Calculated properties

compound & space group & system & functional & remark & result & experiment \\
\hline
trigonal YCuS$_2$ & P3m1 & T = 300 K & r2SCAN meta-GGA & - & cubic forces at classical thermal displacements percent of harmonic 21; four phonon percent of heat carrying phonons scattering 19; tunnelling percent of conductivity 4 & - \\
Y5SiS5 & C2/m & - & r2SCAN meta-GGA & metallic, and in good metals electrons carry most of the heat & bulk over shear modulus 1.50; longitudinal sound speed 5.90 km/s; transverse sound speed 3.51 km/s; mean sound speed 3.88 km/s; Debye temperature 401 K; minimum lattice thermal conductivity 0.86 W/(m K) & - \\
orthorhombic BaAcMnS$_4$ & Cmcm & - & r2SCAN meta-GGA & - & quadrupole coupling size (Mn) 15.5 MHz; highest NQR line (Mn) 4.66 MHz; field gradient Vzz (Ac) -14.5 ×10²¹ V/m²; field gradient's asymmetry (Ac) 0.13 & - \\
orthorhombic TiNi$_2$Pd$_3$ & Cmmm & - & r2SCAN meta-GGA & - & states at the Fermi level 0.79 per eV per atom & - \\
Ba8Au3 & R-3 & - & r2SCAN meta-GGA & - & states at the Fermi level 1.04 per eV per atom & - \\
film of Al$_{0.8}$Ge$_{0.2}$O$_{1.6}$ on 4H-SiC & - & - & dielectric-dependent PBE0 & a learned potential made the glass & calculated insulator gap 6.795 eV & - \\
stannite Cu$_2$ZnSiTe$_4$ & I$\bar{4}$2m & n-type conduction & r2SCAN with spin–orbit coupling & The undoped crystal's own electrons and holes change the coefficient by 10 μV/K or more up to 10¹⁸ per cm³ at 600 K and up to 10¹⁹ at 900 K, and the second set's often at heavier doping and lower temperature too. Those values hang on the gap, and on giving electrons and holes the same relaxation time. r2SCAN usually makes a gap too narrow. HSE06 gives these bands a gap of 0.84 eV & highest power factor over relaxation time (300 K) 4.3 ×10¹⁰ W/(m K² s); highest power factor over relaxation time (600 K) 16 ×10¹⁰ W/(m K² s); highest power factor over relaxation time (900 K) 29 ×10¹⁰ W/(m K² s) & - \\
orthorhombic SrCa$_2$WN$_4$ & Pbca & - & r2SCAN meta-GGA & - & energy above hull 0.0 meV/atom; cohesive energy 5.39 eV/atom; density 5.08 g/cm³; formation energy with spin-orbit coupling -1.248 eV/atom & - \\
cubic ZrPd$_2$In & Fm$\bar{3}$m & - & OFR2 & - & density of states within about 0.2 eV of the Fermi level 0.659 states/eV per atom; mean Fermi velocity 4.211 10⁵ m/s & - \\
tetragonal ZrCo$_2$B$_2$ & I4/mmm & - & r2SCAN meta-GGA & - & permittivity at 633 nm (ε1) -1.4; permittivity at 633 nm (ε2) 25 & - \\
Y2MgHf & P4/mmm & - & r2SCAN meta-GGA & metallic, and in good metals electrons carry most of the heat & bulk over shear modulus 1.55; longitudinal sound speed 4.02 km/s; transverse sound speed 2.37 km/s; mean sound speed 2.62 km/s; Debye temperature 259 K; minimum lattice thermal conductivity 0.54 W/(m K) & - \\
C15 ScNi$_2$ & - & - & r2SCAN+rVV10 & - & volume 13 Å³ per atom & volume 13.72 Å³/atom (diffraction) \\
keutschite (AgCu$_2$AsS$_4$) & - & - & r2SCAN meta-GGA & without LO-TO splitting & highest zone-center phonon frequency 345 cm⁻¹ & - \\
orthorhombic YMnB & Cmcm & - & r2SCAN meta-GGA & - & largest atomic moment 2.89 μB; magnetisation 0.00 T; size of the spin polarisation at Fermi level 0.00 %; lead of parallel spins over the best other order -56 meV per magnetic atom & - \\
tetragonal Sr$_2$PtCuN & P4/mmm & - & r2SCAN meta-GGA & - & colour CIELAB (L*) 72; colour CIELAB (a*) -1; colour CIELAB (b*) -3; colour CIELAB (C*) 3 & - \\
rhombohedral Bi$_2$MgTe$_4$ & R$\bar{3}$m & - & HSE06 with spin–orbit coupling & - & undoped Seebeck coefficient (a, 300 K) -147 μV/K; undoped Seebeck coefficient (a, 600 K) -113 μV/K; undoped Seebeck coefficient (a, 900 K) -92 μV/K & - \\
orthorhombic Ti$_6$SnSb & Amm2 & - & r2SCAN meta-GGA & - & resistivity times mean free path along worst axis 36.0 ×10⁻¹⁶ Ω m² & - \\
alpha-AgSbS$_2$ & C2/c & sulfur antisite on the antimony site ($\mathrm{S_{Sb}}$) & r2SCAN with HSE06 band edges & - & zero phonon line (electron capture at charge 0) 1.27 eV; relaxation energy (electron capture at charge 0) 0.50 eV; mean phonon energy (electron capture at charge 0) 20 meV; classical barrier to nonradiative capture (electron capture at charge 0) 0.30 eV; emission peak if radiative (electron capture at charge 0) 0.77 eV; emission width at 300 K (electron capture at charge 0) 0.39 eV & - \\
orthorhombic Y$_3$AlS$_6$ & Cmc2$_1$ & - & r2SCAN+rVV10 & - & density 3.57 g/cm³; energy above competing phases -2 meV/atom; cohesive energy 5.67 eV/atom & - \\
triclinic C$_{18}$H$_{12}$N$_4$O$_4$ & P$\bar{1}$ & - & HSE06 hybrid DFT & - & calculated band gap 4.0 eV & - \\
orthorhombic Ba$_2$NiRhSn$_4$ & Amm2 & - & r2SCAN meta-GGA & - & electrons per atom (filled shells, Ba 5p) 6.0; band centre from the Fermi level (filled shells, Ba 5p) -13.96 eV; electrons per atom (filled shells, Ni 3d) 9.0; band centre from the Fermi level (filled shells, Ni 3d) -1.63 eV; electrons per atom (filled shells, Rh 4d) 8.6; band centre from the Fermi level (filled shells, Rh 4d) -2.24 eV & - \\
a-Si–Al–La–O (13.8 at.% Si, 13 at.% Al, 10.4 at.% La and 62.8 at.% O) & - & - & r2SCAN+rVV10 & a learned potential made the glass; this method failed its lab check; its conductivities tend to be low & Allen-Feldman thermal conductivity (600 K) 0.898 W/(m K) & - \\
dolomite-type SrMg(CO$_3$)$_2$ & - & - & r2SCAN meta-GGA & - & bulk modulus 90 GPa & - \\
Y2CoGe3 & Cm & - & r2SCAN meta-GGA & - & absorption of a small sphere in water (400 to 700 nm) 14 μm²/μm³; absorption of a small sphere in water (700 to 1350 nm) 4.8 μm²/μm³ & - \\